Formula & Space group & Case & Method & Remark & Heat of formation [eV atom⁻¹] & lab value \\
\hline
orthorhombic Y2Pd5Ga3 & Cmc21 & - & DFT-r2SCAN & - & -0.84 & - \\
monoclinic HfNbSi2C4 & Pm & superlattice with a 2 + 2 repeat & WC & doubtful: it includes the strain energy of another functional's geometry & -0.05 & - \\
3R-WSe2 & - & - & PET-OMat-S+D3(BJ) (machine-learned potential) & - & -0.55 & WSe2 (P63/mmc): formation enthalpy = -190 kJ/mol (at 298 K) \\
rhombohedral AgMnSe2 & R3m & - & BLYP & doubtful: it includes the strain energy of another functional's geometry & -0.24 & - \\
hexagonal TbB2 & P6/mmm & - & DFT-PBEsol & - & -0.59 & - \\
Y2AsBi & P4/nmm & - & PET-MAD-S 1.6 (machine-learned potential) & - & -1.01 & - \\
orthorhombic ScZr2N3 & Immm & - & DFT-r2SCAN & - & -2.05 & - \\
monoclinic CuPtF6 & Cc & - & r2SCAN+U & - & -1.68 & - \\
HfVTi2N4 & Pmm2 & - & DFT-HSE06 & - & -1.52 & - \\
Ca2ScVO6 & P4/mmm & - & MS2 & doubtful: it includes the strain energy of another functional's geometry & -2.96 & - \\
triclinic C11H17NSe3 & P1 & - & r2SCAN+D3(BJ) & - & -0.06 & - \\
orthorhombic RuOs2Te6 & Pbca & - & r2SCAN+rVV10 & - & -0.24 & - \\
tetragonal MgCdAlSi2N5 & I-42d & - & DFT-HSE06 & - & -0.99 & - \\
tetragonal LiCuBi2O2S2 & P-4m2 & - & HSE06+D3(BJ) & doubtful: it includes the strain energy of another functional's geometry & -1.06 & - \\
tetragonal Al2Np2O5 & P4/mmm & - & r2SCAN+U & - & -3.15 & - \\
tetragonal La2Pd4SbP3 & P-4m2 & - & DFT-r2SCAN & - & -0.97 & - \\
hexagonal V64Al31C32Sb & P-6m2 & - & DFT-r2SCAN & - & -0.58 & - \\
monoclinic Lu(CH3ON)2(HCO2)3 & C2 & - & DFT-r2SCAN & - & -1.05 & - \\
tetragonal YTa2Ru2 & I4/mmm & - & DFT-r2SCAN & - & -0.32 & - \\
hexagonal Sc2RuGa3 & P63/mmc & - & DFT-r2SCAN & - & -0.71 & - \\
monoclinic Cs2ScAlTe4 & C2 & - & DFT (LDA) & - & -1.05 & - \\
monoclinic Rb2SnAsH & P21/m & - & r2SCAN+rVV10 & - & -0.43 & - \\
orthorhombic Au6ZnIn & Fmmm & - & DFT-r2SCAN & - & -0.10 & - \\
monoclinic Li2ZrS3 & C2/m & - & DFT-r2SCAN & - & -1.73 & - \\
GeTiSe3 & R-3 & - & MS0 & doubtful: it includes the strain energy of another functional's geometry & -0.72 & - \\
tetragonal TiRh4Al3 & P4/mmm & - & DFT-HSE06 & - & -1.29 & - \\
cubic Fe3VN4 & P-43m & - & DFT-PBEsol & - & -0.43 & - \\
trigonal PtTeSe & P-3m1 & - & DFT (LDA) & doubtful: it includes the strain energy of another functional's geometry & -0.28 & - \\
orthorhombic Rh2SbAs & Pmn21 & - & DFT-r2SCAN & - & -0.50 & - \\
trigonal ZrTa5C3Ge3 & P3m1 & - & DFT-r2SCAN & - & 0.09 & - \\
hexagonal SrRh6Sn3Sb & P-6m2 & - & DFT-r2SCAN & - & -0.56 & - \\
monoclinic C6H4INO & P21 & - & DFT (LDA) & doubtful: it includes the strain energy of another functional's geometry & 0.03 & - \\